Formula, Symmetry, Case, expt., Theory, Remark, Result
AuMoZr₂, "P4/mmm, tetragonal", -, -, DFT-HSE06, without LO-TO splitting, highest optical phonon frequency at Γ 236 cm⁻¹
FeCsSb, "P4/nmm, tetragonal", P = 4 GPa, -, DFT-PBEsol, -, volume 25.5 Å³/atom
ordered In₀.₅Al₀.₅P₀.₂₅Sb₀.₇₅, "R3m, rhombohedral", -, -, DFT-r2SCAN, -, "lowest q = 0 optical phonon frequency ν_opt (minus sign if imaginary) 30.36 cm⁻¹; κl,avg (300 K) 7.550 W/m-K; κL perpendicular to c at 300 K 9.042 W/m-K; average κL at 300 K (isotopically pure) 7.593 W/m-K"
zinc-blende aluminum nitride, -, nitrogen vacancy, -, r2SCAN with HSE06 band edges, -, "E_ZPL (electron capture, initial charge +2) 3.42 eV; reorganization energy for electron capture by the q = +2 defect 1.04 eV; mean phonon energy ħω for electron capture at q = +2 59 meV; Huang–Rhys factor S (lower bound, electron capture, q = +2) 17.6; classical barrier for electron capture by multiphonon emission at a center of charge +2 1.37 eV; luminescence peak if a centre of charge +2 captures an electron radiatively 2.38 eV"
fluorite CaF₂(110)/cubic TiN(100) interface, -, -, -, r2SCAN+rVV10, this method missed its lab check, out-of-plane static dielectric constant of the film 6.95
Mn₃NbB₂, "P6/mmm, hexagonal", -, -, DFT-r2SCAN, -, theoretical VBM–CBM gap 0.00 eV
GaPd₂Sr₂(100) surface, "Immm, orthorhombic", film thickness 4.3 Å, -, DFT-PBEsol, -, theoretical VBM–CBM gap 0.00 eV
Ni20Ga3B6, Fm-3m, -, -, DFT-r2SCAN, -, Ni 3d orbital occupancy per atom 8.8; DOS-weighted average of E − EF over occupied Ni 3d states -2.24 eV; Ga 4s orbital occupancy per atom 1.2; DOS-weighted average of E − EF over occupied Ga 4s states -7.69 eV; Ga 4p orbital occupancy per atom 2.5; DOS-weighted average of E − EF over occupied Ga 4p states -4.30 eV
GaHfIr₂, "I4/mmm, tetragonal", -, -, DFT-r2SCAN, -, wavelength at the reflectance minimum 540 nm; reflectance at the dip 43 %
DyAuPb, F-43m, electrons, -, r2SCAN with spin–orbit coupling, "The undoped crystal's own electrons and holes change the coefficient by 10 μV/K or more up to 10²⁰ per cm³ at 300 K, up to 10²⁰ at 600 K and up to 10²⁰ at 900 K, and the second set's often at heavier doping and lower temperature too. Those values hang on the overlap, and on giving electrons and holes the same relaxation time. r2SCAN can close a real gap. In the DFT code and without spin-orbit coupling, HSE06 gives these bands no gap", (S²σ/τ)_max at T = 600 K subject to abs(S) ≥ 100 μV/K 32 ×10¹⁰ W/(m K² s)
NiYGe₃, "Cmmm, orthorhombic", -, "superconducting temperature 0.46 K (by electrical resistivity and heat capacity, on a polycrystal)", DFT-r2SCAN, -, electron-phonon coupling strength 0.43; partial λ of the lowest three phonon branches relative to λ_tot 19 %; Tc 0.44 K; superconducting Tc from anisotropic theory 0.74 K; McMillan Tc 0.50 K; Tc (Allen-Dynes) 0.51 K
copper(II) tantalate, "Immm, orthorhombic", -, -, DFT-r2SCAN, -, cohesive energy Ec including the spin-orbit interaction 6.55 eV atom⁻¹
IrZr₂CaO₈, "Cmmm, orthorhombic", -, -, DFT-r2SCAN, -, K0 185 GPa
amorphous MgZnO2 on 4H-SiC, -, -, -, dielectric-dependent PBE0, a learned potential made the glass, theoretical gate dielectric bandgap 4.029 eV
In₄TlBr₅, "Immm, orthorhombic", -, -, DFT-HSE06, doubtful, me* 0.30 m₀
Zr/Ga₂AsP(110) Schottky junction, -, -, -, DFT-r2SCAN, -, interfacial energy -2.10 J m⁻²